DFT results

HfSiO4 (I41/amd), Si on Hf's site next to Si on Hf's site by HSE06 hybrid DFT (remark: some electrons of Si_Hf–Si_Hf(-4) may be the host's own; Si_Hf–Si_Hf(-4) may not be converged) -> binding energy for n-type limit, E_F = E_c (> 0 is attractive) 0.57 eV
ScRh3Si2 (Imma) by r2SCAN meta-GGA -> ρ × λ (worst axis) 61.5 ×10⁻¹⁶ Ω m²
NiZnAs (F-43m) by r2SCAN meta-GGA -> V/N 15 Å³/atom
K2Be2Si3O9 (P2_1/c) by r2SCAN meta-GGA -> electron DOS mass m_de 0.52 m0, N_C (300 K) 9.4e+18 per cm³, E_CB2 − E_CB1 0.99 eV, m_h* 12 m0, hole density-of-states effective mass 13 m0, effective density of states in the valence band at room temperature 1.2e+21 per cm³
BaF2 (P63/mmc) by RPA@r²SCAN -> E − E_fluorite 98.33 meV/atom
Cu2CdSiTe3S (Pc) by DFT (PBEsol) -> V/N 25 Å³/atom
Ag2NiScF7 (Imm2) by r²SCAN+U and HSE06 -> electronic contribution to the dielectric constant 2.47, ε_0 − ε_∞ 8.39, n 1.57, n_max − n_min 0.020, optical reflectivity at photon energies below E_g 0.049, optical polarizability 11.9 Å³ per formula unit
GaAs(110)/InGaP2(100) [zincblende (110)], fit 3 by r²SCAN+rVV10 (remark: this method missed its lab check) -> valence-band offset (GaAs minus InGaP2) 0.30 eV, conduction-band offset (GaAs minus InGaP2) -0.16 eV; vs experiment: the interface of Ga0.5In0.5P with GaAs: valence band offset 262 meV (GaAs's edge is the higher, film, lattice-matched, from band gap difference of 483 meV minus measured conduction band offset, infrared intersubband absorption); the interface of GaAs with Ga0.5In0.5P: conduction band offset 0.03 eV (Ga0.5In0.5P's edge is the higher, lattice-matched)
LiHF2 (R-3m) by DFT (PBEsol) -> lowest q = 0 optical phonon frequency ν_opt (minus sign if imaginary) 156.1 cm^-1, average high-frequency dielectric constant 1.938, mean long-wavelength refractive index 1.392, birefringence (n_e − n_o) 0.099; vs experiment: refractive index 1.319 (at 589 nm, middle principal value)
Ca3MgCu3 (Cmcm) by r2SCAN meta-GGA -> E_form -0.1 eV per atom
SrLa4N5 (Immm) by r2SCAN meta-GGA -> inverse volume compressibility 102 GPa
Hf2Pd3Cu3 (R32) by r2SCAN meta-GGA -> imaginary part of the interband dielectric function at 3 eV 17, imaginary part of the interband dielectric function at 5 eV 12
amorphous Si92H8 at 2.207 g/cm³ by r²SCAN+rVV10 (remark: a learned potential made the glass; this method failed its lab check; its conductivities tend to be low) -> Allen–Feldman κ at 600 K 0.772 W m⁻¹ K⁻¹
Mg6AgAu5 (Cmmm) by r2SCAN meta-GGA -> σ_abs/V for a small spherical nanoparticle in water at λ = 400–700 nm 7.6 μm²/μm³, σ_abs/V for a small spherical nanoparticle in water at λ = 700–1350 nm 2.2 μm²/μm³
LiNbO2 (P63/mmc) by r2SCAN meta-GGA -> average linear thermal expansion coefficient at room temperature 11.5 ppm/°C, full-QHA average linear expansion coefficient α at room temperature 12.2 ppm/°C, thermodynamic Gruneisen parameter (300 K) 1.62, thermal pressure coefficient γ_V at room temperature 5.2 MPa/K, zero-point volume expansion 1.09 % of volume, average atomic volume at room temperature 9.68 Å³/atom; vs experiment: volume 9.66 Å³/atom (diffraction)
Sr5Ga6O14 (P2_1/c) by r2SCAN meta-GGA -> crystal density 4.93 g cm⁻³, energy relative to competing phases 4 meV/atom, cohesion energy 5.19 eV per atom